Simulation summary

We ran r2SCAN meta-GGA on MoTiCu6Se8 (space group P-42m) (remark: without LO-TO splitting) and found that its highest-frequency Γ mode without LO–TO splitting is 345 cm⁻¹.
When BaLa4Cu5O12 (space group P4/m) is calculated with r2SCAN meta-GGA, the ratio of bulk to shear moduli (K/G) is 2.71, the longitudinal sound velocity is 5.32 km s⁻¹, the transverse sound velocity is 2.64 km s⁻¹, the average sound speed v_avg is 2.97 km s⁻¹, the θ_D is 375 K and the κ_L,min is 1.1 W m-1 K-1.
We ran r2SCAN meta-GGA on InPS2Se2 (space group P1) (remark: without LO-TO splitting) and found that its highest-frequency Γ mode without LO–TO splitting is 527 cm⁻¹.
We ran r²SCAN+rVV10 on F-43m AlP(110) on F-43m GaAs(110) (remark: this method missed its lab check) and found that its conduction band discontinuity ΔE_c (positive if higher in AlP) is -0.19 eV.
We ran r2SCAN meta-GGA on GaInCu2Ni2Ti2 (space group P-4m2) and found that its partial DOS of Ti 3d states at E_F per eV and Ti atom is 0.93, its partial DOS of Ni 3d states at E_F per eV and Ni atom is 0.40, its partial DOS of Cu 3d states at E_F per eV and Cu atom is 0.15, its partial DOS of In 5s states at E_F per eV and In atom is 0.011, its partial DOS of In 5p states at E_F per eV and In atom is 0.17 and its partial DOS of Ga 4s states at E_F per eV and Ga atom is 0.012.
We ran r2SCAN meta-GGA on YFeIn (space group C2/m) and found that its largest sphere-integrated spin magnetisation is 2.43 μ_B.
We ran r²SCAN+U on monoclinic cerium orthoniobate(110) (CeO termination above O) and found that its Ce magnetic moment (topmost sites, within atomic spheres) is 0.93 μ_B.
We ran r2SCAN meta-GGA on FeY4Ge8 (space group Pmm2) and found that its cell volume per atom is 20.5 A^3/atom.
We ran HSE06 hybrid DFT on a sheet of CoTeI (space group C2/m) (1 layer) and found that its calculated electronic band gap is 1.48 eV.
When Ga6Co5 (space group Immm) is calculated with r²SCAN + SOC, the magnetocrystalline anisotropy constant is 0.49 MJ/m³ and the MAE is 0.083 meV per magnetic atom.
We ran r2SCAN meta-GGA on Al5Fe2Ge3 (space group P3m1) and found that its formation energy per atom is -0.11 eV/atom.
We ran r2SCAN meta-GGA on In7AgLa2 (space group P4mm) and found that its width of the photon-energy range with hyperbolic dispersion is 0.00 eV and its average imaginary part of the interband relative permittivity (800–2500 nm) is 51.
When vanadium on the Mg site in ZnMg3Te4 (space group P-43m) (growth conditions most conducive to defect formation) is calculated with r²SCAN+rVV10 with HSE06 band edges, the defect formation energy at mid-gap is 1.19 eV.
When the Zn self-interstitial in BaZnP2O7 (barium zinc diphosphate) (space group P-1) is calculated with r²SCAN with HSE06 band edges (remark: further charges may be stable), the ZPL position for hole capture by a center of charge 0 is 3.77 eV, the Franck–Condon relaxation energy on hole trapping by the 0 charge state is 1.35 eV, the mean phonon energy ħω for hole capture at q = 0 is 60 meV, the lower limit of the Huang-Rhys parameter for hole capture at q = 0 is 22.7, the classical barrier ΔE_b for non-radiative hole capture in the 0 charge state is 1.09 eV and the photoluminescence peak energy for radiative recombination of a valence-band hole with the defect in charge state 0 is 2.42 eV.
When Rh7Ho4Ge6 (space group Im-3m) is calculated with r2SCAN meta-GGA, the partial DOS of Ho 5d states at E_F per eV and Ho atom is 0.54, the partial DOS of Rh 4d states at E_F per eV and Rh atom is 0.47, the partial DOS of Ge 4s states at E_F per eV and Ge atom is 0.032 and the partial DOS of Ge 4p states at E_F per eV and Ge atom is 0.34.
We ran r2SCAN meta-GGA on dilute O on the N site in antiperovskite InTi3N (remark: with a chemical potential of -4.05 eV for the replaced atom) and found that its solution enthalpy referenced to the pure solute element is -5.34 eV.
We ran r²SCAN+rVV10 on Pu2ScNa3Te6 (space group C2/m) and found that its energy above the hull (EAH) is 6 meV/atom, its cohesive energy E_c is 3.88 eV/atom, its ρ is 6.08 g/cm^3 and its heat of formation with spin-orbit effects included is -1.351 eV/atom.
We ran r2SCAN meta-GGA on In3CuSc3Si2 (space group P-62m) and found that its principal component of the electric field gradient at the scandium site is 1.06 ×10²¹ V/m², its EFG asymmetry parameter η at the Sc site is 0.62, its magnitude of C_Q(Sc) is 5.65 MHz, its highest ν_NQR(Sc) is 1.16 MHz, its principal component of the electric field gradient at the copper site is -1.67 ×10²¹ V/m² and its EFG asymmetry parameter η at the Cu site is 0.00.
When SiC (110) [F-43m] on AlP (110) is calculated with r²SCAN+rVV10, the separation work is 2.46 J m⁻², the minimum interfacial distance is 1.91 angstrom and the dipole-induced potential shift at the interface is 0.309 eV.
We ran r2SCAN meta-GGA on Sc4AsPSe2 (space group P2/m) and found that its average Bader charge of Sc is 1.66 e, its average Bader charge of As is -1.81 e, its average Bader charge of P is -1.94 e and its average Bader charge of Se is -1.43 e.
We ran WC on In5Y4Ba (space group P4/mmm) (remark: doubtful) and found that its DOS within ~0.2 eV of E_F is 0.579 states/eV per atom.
When a neutral Cu vacancy in Ni2CuAl3 (space group P21/m) (24-atom cell, from the pure elements) is calculated with PET-OMat-S (machine-learned potential), the formation energy is 0.28 eV.
We ran r²SCAN+U on Mn2YO6 (space group P-31m) and found that its logarithmic derivative of the magnetic moment with respect to volume is 0.81 and its bulk modulus of elasticity is 163 GPa.
When Cd vacancy diffusion in Cd2HgO3 (space group R-3m) (ion charge: 2, path: the easiest) is calculated with r²SCAN on a learned potential's paths, the activation energy for migration is 0.86 eV.
We ran r²SCANh on Sr3TeO6 (tristrontium tellurate) (space group P21/c) and found that its calculated electronic band gap is 5.09 eV.
We ran r²SCAN+U+rVV10 shifted to the HSE06 gap on PuMn2CsCl8 (space group R-3) and found that its direct-transition absorption onset at α = 1 × 10⁴ cm⁻¹ is 5.03 eV, its calculated absorption onset relative to the band gap is 1.31 eV, its direct-transition absorption onset at α = 10 × 10⁴ cm⁻¹ is 6.27 eV, its direct optical absorption coefficient α at λ = 589 nm is 0.00 per μm and its η_max of an ideal 0.5 μm thick solar cell (direct transitions only) is 0.0 %.
We ran r2SCAN meta-GGA on CaB2S4 (space group Pbcn) and found that its root-mean-square displacement of Ca along one axis at 0 K is 0.064 angstrom, its root-mean-square displacement of B along one axis at 0 K is 0.063 angstrom and its root-mean-square displacement of S along one axis at 0 K is 0.060 angstrom.
When YLa5S6 (space group C2/m) is calculated with r2SCAN meta-GGA, the real part ε_1 of the complex permittivity for 633 nm light is -3.4 and the ε_2 at 633 nm is 2.1.
When CdCaAsH (space group P63mc) (uniaxial strain ∥ [11-20]: +1.5%, transverse dimensions constant) is calculated with B1WC, the calculated smallest direct gap is 1.945 eV, the E(ε) − E(0) is 1.302 meV/atom and the uniaxial stress σ (positive in tension) is 1.536 GPa.
We ran DFT-LDA on HgCdTe2 (space group P4/mmm) ((1,1) superlattice) and found that its DOS within ~0.4 eV of E_F is 0.438 states/eV per atom.
When ScY2LaS4 (space group P2/m) is calculated with r2SCAN meta-GGA, the elastic constant C46 is 33.5 GPa.
When B11 AgZr is calculated with OFR2, the cell volume per atom is 19.6 A^3/atom. In experiments on it, the volume is 19.85 Å³/atom (diffraction).